Computed values

## Zn₂SnSiP₄ (I4̄, tetragonal), substitutional arsenic on the silicon site, Δμ at the growth limit of lowest defect ΔH_f
r2SCAN with HSE06 band edges results
formation energy at the VBM for charge state +1: 0.20 eV
formation energy at the VBM for charge state 0: 1.50 eV
formation energy at the VBM for charge state -1: 3.21 eV

## K₂CoI₄ (P2₁/m, monoclinic)
r2SCAN+U+rVV10 results
energy above the convex hull: 0.0 meV atom⁻¹
mass density: 3.84 g/cm3
E_form (SOC): -1.078 eV/atom

## LaIn₂AlS₆ (C2/c, monoclinic)
r2SCAN+rVV10 shifted to the HSE06 gap results
index of refraction at 6° to the a-axis for a wavelength of 589 nm: 2.48
index of refraction along b at a wavelength of 589 nm: 2.50
refractive index (589 nm, nearly ⊥ ab plane): 2.54

## SrPd₂ (111) covered by Mn₂Au (110)
r2SCAN+rVV10 results
interface separation energy: 2.12 J m-2
minimum atom–atom distance between film and substrate: 2.66 angstrom
contact potential difference: 1.74 eV

## Dy₅Ge₃C(112̄2) (P6₃/mcm, hexagonal)
r²SCAN results
surface energy: 1.18 J m-2

## Cd₃BeTe₄ (P4̄3m, cubic), substitutional fluorine on the tellurium site, Δμ at the growth limit of lowest defect ΔH_f
r2SCAN+rVV10 with HSE06 band edges results
formation energy at the VBM for charge state +1: 1.24 eV
formation energy at the VBM for charge state 0: 2.57 eV
formation energy at the VBM for charge state -1: 3.00 eV
formation energy at the VBM for charge state -2: 5.40 eV

## MgRhOsO₆ (P4₂nm, tetragonal)
r²SCAN results
average Bader charge of Mg: 1.77 e
average Bader charge of Rh: 1.63 e
average Bader charge of Os: 2.66 e
average Bader charge of O: -1.01 e

## rhombohedral LaAlO3 (R-3c), F on O's site
HSE results
total magnetization for charge state q = +1: 0 μ_B

## MgMnTe₂ (P4̄m2, tetragonal)
r2SCAN+rVV10 results
bulk-to-shear modulus ratio: 3.25
longitudinal sound velocity v_L: 3.64 km s⁻¹
S-wave velocity V_S: 1.70 km s⁻¹
average sound velocity: 1.91 km s⁻¹
Θ_D: 179 K
κ_L,min: 0.39 W/m-K

## LiPdH₂F₈ (P1̄, triclinic)
r2SCAN+rVV10 shifted to the HSE06 gap results
calculated blueshift of the absorption onset from the bandgap: 0.10 eV
optical absorption edge at 10 μm⁻¹ (direct transitions only): 1.72 eV
ideal solar cell efficiency for a 0.5 μm thick absorber with direct absorption only: 23.2 %

## huntite-type YGa₃(BO₃)₄ (R32, rhombohedral)
r²SCAN results
total (electronic + ionic) dielectric constant: 14.1

## L12 TaRh3 (Pm-3m)
vdW-DF3-opt2 results
cell parameter a: 3.867 angstrom
observed: a = 3.86 Å (diffraction)

## Rb₂U₃SnS₈ (R3m, rhombohedral)
r2SCAN+rVV10 results
heat of formation: -1.50 eV/atom

## CoInF₆ (P1̄, triclinic)
r2SCAN+U results
root mean square displacement (RMSD) of F along the crystallographic a axis at 298 K: 0.130 angstrom
rms displacement u_rms of F along [010] at T = 298 K: 0.128 angstrom
root mean square atomic displacement (F, ∥ c, 298 K): 0.126 angstrom

## TiTa (P2₁/m, monoclinic)
r²SCAN results
elastic stiffness constant C46: -8.4 GPa

## AuIn2 (Fm-3m)
BEEF-vdW results
density of states N(E) averaged over approximately E_F ± 0.2 eV: 0.370 states/eV per atom
mean magnitude of the group velocity on the Fermi surface: 11.35 10⁵ m/s
direction-averaged Drude plasma frequency: 6.888 eV
product of resistivity and electron mean free path, averaged over directions: 12.04 10⁻¹⁶ Ω m²

## K₂PtC₂ (P3̄m1, trigonal)
HSE06 + spin-orbit coupling results
intrinsic thermopower at 900 K with a scattering rate proportional to the density of states: -545 μV K⁻¹

## Ba₅Er₈Zn₄O₂₁ (I4/m, tetragonal)
r²SCAN results
remark: 4f levels left out
energy above the convex hull: 0.0 meV atom⁻¹
mass density: 8.27 g/cm3

## amorphous Zr83Ba17 oxide
r²SCAN results
remark: a learned potential made the glass
static dielectric constant ε_0: 20.937

## YNi₂Al₃ (P6/mmm, hexagonal)
r²SCAN results
V_zz(Y): 5.48 ×10²¹ V/m²
electric field gradient asymmetry η at the yttrium nucleus: 0.00
V_zz(Ni): 0.63 ×10²¹ V/m²
electric field gradient asymmetry η at the nickel nucleus: 0.00
Ni NQCC (absolute value): 2.46 MHz
highest pure quadrupole resonance frequency of nickel: 1.23 MHz

## NaGdO₂ (I4₁/amd, tetragonal), recoil-free γ-ray resonance absorption by gadolinium-155
r²SCAN results
isomer shift δ at the Gd site referred to a source embedded in SmPd₃: 0.48 mm/s
Gd quadrupole coupling constant: -2.16 mm/s
V_zz(Gd): -4.91 ×10²¹ V/m²
electric field gradient asymmetry η at the gadolinium nucleus: 0.00

## wurtz-kesterite Cu₂ZnSiS₄
r²SCAN results
heat of formation: -0.68 eV/atom

## AgRhS₂ (P2₁/m, monoclinic)
r2SCAN + spin-orbit coupling results
remark: The undoped crystal's own electrons and holes change the coefficient by 10 μV/K or more up to 10¹⁸ per cm³ at 600 K and up to 10¹⁹ at 900 K, and the second set's often at heavier doping and lower temperature too. Those values, of which some even have their sign reversed, hang on the gap, and on giving electrons and holes the same relaxation time. r2SCAN usually makes a gap too narrow. HSE06 gives these bands a gap of 1.62 eV
electrical conductivity per relaxation time σ/τ of the undoped material at 600 K: 0.0049 ×10¹⁸ per Ω m s
electrical conductivity per relaxation time σ/τ of the undoped material at 900 K: 0.15 ×10¹⁸ per Ω m s

## TiSbS₄ (P2/m, monoclinic)
r2SCAN+rVV10 results
remark: metallic, and in good metals electrons carry most of the heat
bulk-to-shear modulus ratio: 1.55
longitudinal sound velocity v_L: 4.26 km s⁻¹
S-wave velocity V_S: 2.51 km s⁻¹
average sound velocity: 2.78 km s⁻¹
Θ_D: 296 K
κ_L,min: 0.66 W/m-K

## CsPu2F8 (C2/m)
r2SCAN+U results
heat of formation: -3.90 eV/atom

## Mg₂Ni₃Al (R3̄m, rhombohedral)
r²SCAN results
plasma energy ħω_p: 4.0 eV
root-mean-square Fermi velocity: 0.49 ×10⁶ m/s
N_↑(E_F) + N_↓(E_F): 0.33 per eV per atom
electron-phonon coupling strength: 0.13
transport e-ph coupling strength (λ_tr): 0.13
λ_tr-weighted median phonon energy: 22 meV

## MnFeCo₂Si₂ (P2₁/c, monoclinic), (2+2) SL
r²SCAN results
heat of formation: -0.38 eV/atom

## Y₂MgPdO₆ (P2₁/c, monoclinic), electron carriers
r2SCAN + spin-orbit coupling results
thermopower at 600 K for a doping level of 1e+18 cm⁻³: -782 μV K⁻¹
thermopower at 600 K for a doping level of 1e+19 cm⁻³: -583 μV K⁻¹
thermopower at 600 K for a doping level of 1e+20 cm⁻³: -385 μV K⁻¹
thermopower at 600 K for a doping level of 1e+21 cm⁻³: -191 μV K⁻¹

## YNi2SbO6 (R3), at 600 K
r2SCAN+U results
upper cut-off frequency enclosing 50% of the integrated spectral thermal conductivity κ(ω): 66 cm^-1
upper cut-off frequency enclosing 90% of the integrated spectral thermal conductivity κ(ω): 143 cm^-1

## HfSe2 on MgPSe3
r2SCAN+rVV10 with HSE06 band edges results
remark: this method failed a lab check: barrier for holes
ΔE_v (MgPSe₃ relative to HfSe₂): -0.734 eV

## BeCN₂ (I4̄m2, tetragonal)
HSE results
calculated bandgap energy: 5.06 eV

## AsS₂ (P2₁, monoclinic), substitutional phosphorus on the sulfur site, 2a site at x = 0.4, y = 0.82, z = 0.25, growth conditions giving the lowest defect formation energy
r2SCAN+rVV10 with HSE06 band edges results
remark: further charges may be stable
formation energy at the VBM for charge state +1: 1.26 eV
formation energy at the VBM for charge state 0: 1.96 eV
formation energy at the VBM for charge state -1: 2.65 eV